DFT results

Co₂B (I4/mcm, No. 140), at 5 GPa
functional: DFT (r2SCAN)
magnetization M: 0.88 Bohr magnetons per atom
observed: Co2B (I4/mcm): net moment = 0.54 μB/atom (at a low temperature, by magnetometry, on a single crystal)

CoIrTe4 (P2/m)
functional: r2SCAN+rVV10
G: 24.1 GPa
Young modulus: 63.4 GPa
Poisson ratio: 0.31
volumetric mass density: 8.97 g/cm^3
bulk modulus B: 49.7 GPa
AU: 1.6

non-crystalline O₀.₆Ga₀.₄, substitutional tin on the gallium site, mean over sites
functional: DFT (r2SCAN)
remark: the same calculation in HSE06 failed its lab check; a learned potential made the glass
(+1/0) defect level above the top of the valence band: 2.83 eV
acceptor ionization energy (0/-1): 2.23 eV
(+1/-1) defect level above the top of the valence band: 2.61 eV

Nb₂AlN (P6₃/mmc, No. 194)
functional: PET-OMat-S (machine-learned potential)
bulk modulus: 183 GPa